formula & space group & case & functional & remark & result & measured \\
\hline
Cd6ZnS7 & R3m & - & HSE & - & lowest zone-centre optic mode frequency (negative when imaginary) 24.43 cm⁻¹ & - \\
BaAgScSe3 & P21/m & Gd on Ag's site & HSE & further charges may be stable; 4f levels left out & (+2/+1) thermodynamic transition level above the valence band edge 1.30 eV; (+2/+1) thermodynamic transition level below the conduction band edge 0.11 eV; (+1/0) thermodynamic transition level above the valence band edge 1.39 eV; (+1/0) thermodynamic transition level below the conduction band edge 0.03 eV & - \\
tetragonal Cu$_4$Si & I$\bar{4}$2m, no. 121 & - & DFT-LDA & - & ΔH$_f$ 0.08 eV/atom & - \\
tetragonal TiCs$_3$F$_7$ & P4/mbm, no. 127 & hole carriers & HSE06+SOC & - & Seebeck coefficient S at T = 300 K and doping concentration 1e+18 cm⁻³ 797 μV/K; Seebeck coefficient S at T = 300 K and doping concentration 1e+19 cm⁻³ 599 μV/K; Seebeck coefficient S at T = 300 K and doping concentration 1e+20 cm⁻³ 400 μV/K; Seebeck coefficient S at T = 300 K and doping concentration 1e+21 cm⁻³ 198 μV/K & - \\
CuGaO2 & Pna21 & - & HSE & - & calculated direct gap E$_g$,dir 1.083 eV & band gap 1.47 eV (powder, diffuse reflectance absorption edge) \\
monoclinic CeTl$_5$Se$_4$ & C2/m, no. 12 & - & r2SCAN+rVV10 & - & largest local spin moment inside an integration sphere 0.97 μ_B & - \\
Ca2MgSi2 & C2/m & - & r²SCAN & - & absorptive part of the interband relative permittivity at 3 eV 18; absorptive part of the interband relative permittivity at 5 eV 5.9 & - \\
tetragonal YLa$_2$Mg & P4mm, no. 99 & - & GGA-PBEsol & without LO-TO splitting & maximum zone-center phonon frequency (no LO-TO splitting) 205 cm⁻¹ & - \\
rocksalt YN & - & - & revPBE+D3 & - & ΔH$_f$ -1.84 eV/atom & formation enthalpy -71 kcal/mol (298 K) \\
monoclinic NbSnO$_4$ & Cm, no. 8 & - & r²SCAN & - & electron polaron coupling constant α 3.16; binding energy of the electron polaron 234 meV; Fröhlich electron-phonon coupling parameter for holes 3.40; hole polaron stabilization energy 254 meV; m* (hole polaron) 5.4 m_0; mean energy of the longitudinal polar phonons 72 meV & - \\
NdCuS2 & P21/c & - & r²SCAN & - & zz component of the Cu electric-field-gradient tensor in its principal axis system 1.68 ×10²¹ V/m²; quadrupole asymmetry parameter for copper 0.40; magnitude of the Cu quadrupole coupling constant 8.94 MHz; highest Cu NQR frequency 4.58 MHz & - \\
ScPSe3S & P-1 & - & r2SCAN+rVV10 & - & compression modulus 21 GPa & - \\
chalcostibite CuSbS2 & Pnma & - & r2SCAN+SOC & The undoped crystal's own electrons and holes change the coefficient by 10 μV/K or more up to 10¹⁹ per cm³ at 900 K, and the second set's often at heavier doping and lower temperature too. Those values, of which some even have their sign reversed, hang on the gap, and on giving electrons and holes the same relaxation time. r2SCAN usually makes a gap too narrow & electrical conductivity per relaxation time σ/τ of the undoped material at 600 K 0.0014 ×10¹⁸ per Ω m s; electrical conductivity per relaxation time σ/τ of the undoped material at 900 K 0.060 ×10¹⁸ per Ω m s & - \\
tetragonal Pd$_5$Mg$_2$P$_2$ & P4/mmm, no. 123 & (112) face & GGA-PBEsol & - & surface energy σ 1.37 J/m2 & - \\
orthorhombic Cu$_2$SiSe$_3$ & Cmc2$_1$, no. 36 & (100) face, 17.2-Å-thick slab & vdW-DF3-opt1 & - & calculated E$_g$ 0.87 eV & - \\
TiWSe & P4/nmm & - & r²SCAN & - & volume per atom 18.0 Å³ per atom & - \\
ScCu in contact with ZnO(000$\bar{1}$) & - & - & r2SCAN with HSE06 band edges & this method failed its lab check & electron injection barrier -0.60 eV; hole injection barrier 3.10 eV & - \\
monoclinic Nb$_2$Ta$_2$Se$_3$S$_3$ & Pm, no. 6 & - & LAK & - & density of states N(E) averaged over approximately E$_F$ ± 0.4 eV 0.416 states/eV per atom & - \\
InAs(100) [F$\bar{4}$3m]/AlInAs$_2$(001) [P$\bar{4}$m2] [zincblende (100)] stack, fit 4 & - & - & r2SCAN+rVV10 & not checked against measurements & valence band offset E$_v$(InAs) − E$_v$(AlInAs$_2$) 0.15 eV; conduction band offset E$_c$(InAs) − E$_c$(AlInAs$_2$) -0.95 eV & - \\
zincblende ZnPo & - & (110) face, 20.0-Å-thick slab & optB86b-vdW & doubtful: it includes the strain energy of another functional's geometry & surface energy σ 0.34 J/m2 & - \\
orthorhombic Pd$_3$Ge & Cmcm, no. 63 & - & r²SCAN & - & orbital-resolved DOS at E$_F$ for Pd 4d (eV⁻¹ per Pd atom) 0.34; orbital-resolved DOS at E$_F$ for Ge 4s (eV⁻¹ per Ge atom) 0.10; orbital-resolved DOS at E$_F$ for Ge 4p (eV⁻¹ per Ge atom) 0.43 & - \\
a-Ni$_5$Ta$_2$B$_3$ & - & - & r²SCAN & a learned potential made the glass & mass density 10.8 g cm⁻³ & - \\
hexagonal LiScO$_2$ & P6$_3$/mmc, no. 194 & - & r²SCAN & - & direction-averaged hole mass m$_h$ (harmonic mean) 1.171 m_0 & - \\
monoclinic SnCa$_4$Se$_5$ & C2/m, no. 12 & - & r2SCAN+rVV10 & - & stiffness coefficient c$_{44}$ 29.7 GPa; stiffness coefficient c$_{55}$ 37.7 GPa; stiffness coefficient c$_{66}$ 48.3 GPa; stiffness coefficient c$_{15}$ -6.0 GPa; stiffness coefficient c$_{25}$ -10.6 GPa; stiffness coefficient c$_{35}$ 15.7 GPa & - \\
Mg2Ga2S5 & P-3m1 & - & r2SCAN+rVV10 & - & vibrational free energy F$_{vib}$ at T = 50 K 43 meV/atom; vibrational free energy F$_{vib}$ at T = 100 K 41 meV/atom; vibrational free energy F$_{vib}$ at T = 200 K 28 meV/atom; vibrational free energy F$_{vib}$ at T = 298 K 5 meV/atom; vibrational free energy F$_{vib}$ at T = 600 K -105 meV/atom; vibrational free energy F$_{vib}$ at T = 1000 K -310 meV/atom & - \\
monoclinic SnNiAg$_2$F$_8$ & P2/m, no. 10 & - & r2SCAN+U & - & Néel point 2.1 K; mean-field ordering temperature 3.3 K; Weiss temperature θ$_W$ -3.8 K; energy width of the spin-wave spectrum 0.92 meV; spin-wave velocity along the fastest direction 0.81 km s⁻¹; minimum spin-wave velocity 0.13 km s⁻¹ & - \\
melt-quenched amorphous LaAlO$_3$ & - & Sn-for-Al substitution, mean across sites & HSE & this method failed its lab check; a learned potential made the glass & defect U_eff, charge state 0 -0.87 eV & - \\
tetragonal MgCa$_4$Ba$_3$ & P4/mmm, no. 123 & - & r²SCAN & - & average Bader charge of Ba 0.49 e; average Bader charge of Ca 0.08 e; average Bader charge of Mg -1.79 e & - \\
orthorhombic InPt$_2$Y$_6$ & Immm, no. 71 & - & r²SCAN & - & per-atom electron population of the occupied Y(4d) states 2.0; DOS-weighted average of E − E$_F$ over occupied Y 4d states -1.73 eV; per-atom electron population of the occupied Pt(5d) states 8.9; DOS-weighted average of E − E$_F$ over occupied Pt 5d states -3.81 eV; per-atom electron population of the occupied In(5s) states 1.2; DOS-weighted average of E − E$_F$ over occupied In 5s states -5.73 eV & - \\
orthorhombic MnCs$_2$Te$_2$ & Ibam, no. 72 & - & r2SCAN+rVV10 and HSE06 & - & optical permittivity ε$_{opt}$ 4.20; ε$_{ionic}$ 2.78; refr. index 2.05; n$_{max}$ − n$_{min}$ 0.185; below-bandgap Fresnel reflectance 0.118; electronic polarizability 26.3 Å³ per formula unit & - \\
orthorhombic Ag$_2$CaSr & Pmma, no. 51 & - & r²SCAN & - & absorption cross section per particle volume (C$_{abs}$/V) for a small sphere immersed in water, 400 to 700 nm 43 μm²/μm³; absorption cross section per particle volume (C$_{abs}$/V) for a small sphere immersed in water, 700 to 1350 nm 6.8 μm²/μm³ & - \\
amorphous Hf52Ti48 oxide & - & - & r2SCAN+rVV10 & a learned potential made the glass & c$_v$ (harmonic, 500 K) 0.448 kJ/(kg K); c$_v$ (harmonic, 600 K) 0.464 kJ/(kg K) & - \\